Calculated properties

At the DFT-r2SCAN level, the monoclinic AgMnO8P2(001) surface in C2/m (top layer half a plane of Ag, then O) shows an outward displacement of the outermost Ag atoms relative to the slab centre of -0.29 Å.
At the PET-OMat-S (machine-learned potential) level, Co2Ir2Sb4TeSe3 in P1 shows a Voigt–Reuss–Hill shear modulus of 66.07 GPa, a Hill-averaged Young's modulus of 165.4 GPa, a maximum phonon frequency at Γ (simulation cell) of 260.5 cm-1, an energy of mixing ΔE_mix (reference states: Ir4Sb4TeSe3 and Co4Sb4TeSe3, both in space group R3) of 4.770 meV atom⁻¹, a Hill-averaged Poisson ratio of 0.252 and a polycrystalline longitudinal elastic wave velocity vl of 4.608 km s⁻¹.
According to DFT-r2SCAN, orthorhombic Ca7GeN6 in Pbcn has a volume per atom of 16 A^3/atom. In experiments on it, the volume is 15.71 Å³/atom (200 K, diffraction).
According to DFT-r2SCAN, double perovskite DyNbO6Sr2 has a Fröhlich α (electrons) of 2.77, a polaron binding energy E_pol (electron) of 203 meV and an effective longitudinal optical phonon frequency of 70 meV.
According to DFT-r2SCAN, monoclinic palladium pyrophosphate (Pd2P2O7) in C2/c has a max. phonon frequency of 1217 cm-1, a highest LO phonon frequency at Γ of 1210 cm-1, a first moment of the normalized phonon density of states of 488 cm-1, a ΘD from the first moment of the phonon DOS of 936 K, a largest frequency gap in the phonon band structure of 129 cm-1 and a zero-point energy correction of 90.7 meV atom⁻¹.
According to DFT-r2SCAN, Ca5Cu2Zn in I4/mcm has a number of electrons in occupied 3d states per Cu atom of 9.9, an occupied Cu 3d band center relative to the Fermi level of -3.03 eV, a number of electrons in occupied 3d states per Zn atom of 10 and an occupied Zn 3d band center relative to the Fermi level of -7.10 eV.
According to DSH, α-vanadium(V) oxide in Pmmn has a computed energy gap of 4.8 eV. As measured, it has a band gap of 2.24 eV (orthorhombic, semiconducting state, below transition temperature).
According to r2SCAN+rVV10, amorphous As38Se36Te26 (remark: a learned potential made the glass) has a cv (harmonic, 500 K) of 0.272 J g⁻¹ K⁻¹ and a cv (harmonic, 600 K) of 0.274 J g⁻¹ K⁻¹.